Computed values

trigonal SrLi₂O₂ in #164
functional: an estimate of Ce³⁺'s light (r²SCAN+U ΔSCF and a learned potential's force constants, scaled to measurement)
estimated Ce³⁺ 5d–4f photoluminescence (PL) energy: 2.42 eV

monoclinic ordered Li₄Sr₁.₅Ca₁.₅Si₂N₆ in #3
functional: an estimate of Ce³⁺'s light (PBEsol ΔSCF and a learned potential's force constants, scaled to measurement)
estimated Ce³⁺ 5d–4f photoluminescence (PL) energy: 2.15 eV

yttrium aluminium monoclinic (Al₂Y₄O₉)
functional: an estimate of Ce³⁺'s light (r²SCAN+U ΔSCF and a learned potential's force constants, scaled to measurement)
estimated Ce³⁺ 5d–4f photoluminescence (PL) energy: 2.96 eV

monoclinic AlSrLiN₂ in #14
functional: an estimate of Ce³⁺'s light (PBEsol ΔSCF and a learned potential's force constants, scaled to measurement)
estimated Ce³⁺ 5d–4f photoluminescence (PL) energy: 1.84 eV